Computed values

When CuS (P63/mmc) is measured, the highest zone-centre phonon is 475 cm⁻¹ (film, Raman spectroscopy). At the PET-MAD-S 1.6 (machine-learned potential) level, cubic CuS (copper(II) sulfide) (F4̄3m) (remark: without LO-TO splitting) shows a highest phonon wavenumber at q = 0 (without LO–TO splitting) of 287 cm^-1. According to vdW-DF2, tetragonal YTlSe₂ (I4/mcm) (remark: without LO-TO splitting) has a highest phonon wavenumber at q = 0 (without LO–TO splitting) of 222 cm^-1. In the lab, Na2O2 (P-62m) shows a highest zone-centre phonon of 794 cm⁻¹ (powder, Raman). According to r2SCAN+rVV10, Na2O2 (Cmce) (remark: without LO-TO splitting) has a highest phonon wavenumber at q = 0 (without LO–TO splitting) of 863 cm^-1. According to r2SCAN meta-GGA, CoAlO3 (R-3) (remark: without LO-TO splitting) has a highest phonon wavenumber at q = 0 (without LO–TO splitting) of 745 cm^-1. In the lab, ZnS (F-43m) shows a highest zone-centre phonon of 277 cm⁻¹ (Raman scattering at room temperature). At the DFT (PBEsol) level, zincblende zinc sulfide (F4̄3m) (remark: without LO-TO splitting) shows a highest phonon wavenumber at q = 0 (without LO–TO splitting) of 281 cm^-1. According to r2SCAN meta-GGA, cubic zirconium nitride (remark: without LO-TO splitting) has a highest phonon wavenumber at q = 0 (without LO–TO splitting) of 489 cm^-1. In experiments on NbC (Fm-3m) at ambient pressure, the zone-centre TO phonon is 17 THz (zone-centre optical mode, TO and LO not distinguished). At the DFT (PBEsol) level, rocksalt niobium carbide (Fm3̄m) (under 2.5 GPa) (remark: without LO-TO splitting) shows a highest phonon wavenumber at q = 0 (without LO–TO splitting) of 550 cm^-1. According to DFT (PBEsol), γ-CuTi-type AgTi (remark: without LO-TO splitting) has a highest phonon wavenumber at q = 0 (without LO–TO splitting) of 304 cm^-1. As measured, ZnGeP2 (I-42d) has a highest zone-centre phonon of 399 cm⁻¹ (optical phonon spectroscopy). According to DFT (PBEsol), chalcopyrite ZnGeP2 (I-42d) (remark: without LO-TO splitting) has a highest phonon wavenumber at q = 0 (without LO–TO splitting) of 386 cm^-1. According to EAM (force field), gamma-titanium aluminide (ε_biax = +3% in the (001) plane, all other strains zero) (remark: without LO-TO splitting) has a highest phonon wavenumber at q = 0 (without LO–TO splitting) of 358 cm^-1. As measured, SiO2 (P3121) has a highest zone-centre phonon of 1157 cm⁻¹ (1.5 K, infrared reflectivity fit). According to DFT (PBEsol), alpha-quartz silica (P3₁21) (remark: without LO-TO splitting) has a highest phonon wavenumber at q = 0 (without LO–TO splitting) of 1140 cm^-1. According to DFT (PBE), rocksalt yttrium monosulfide (remark: without LO-TO splitting) has a highest phonon wavenumber at q = 0 (without LO–TO splitting) of 282 cm^-1. At the DFT (PBEsol) level, vacancy-ordered double perovskite cesium tellurium iodide (remark: without LO-TO splitting) shows a highest phonon wavenumber at q = 0 (without LO–TO splitting) of 162 cm^-1. In experiments on Sn (alpha (diamond cubic), Fd-3m), the highest zone-centre phonon is 196.7 cm⁻¹ (film, 300 K, Raman mapping). At the DFT (PBE) level, α-Sn (Fd-3m) (+2% uniaxial strain along [111]) (remark: without LO-TO splitting) shows a highest phonon wavenumber at q = 0 (without LO–TO splitting) of 179 cm^-1. According to DFT (PBEsol), B2 ruthenium aluminide (under 3 GPa) (remark: without LO-TO splitting) has a highest phonon wavenumber at q = 0 (without LO–TO splitting) of 331 cm^-1. According to SevenNet-l3i5 (machine-learned potential), orthorhombic ordered Ta₀.₇₅Nb₀.₂₅C (Cmmm) (remark: without LO-TO splitting) has a highest phonon wavenumber at q = 0 (without LO–TO splitting) of 638 cm^-1.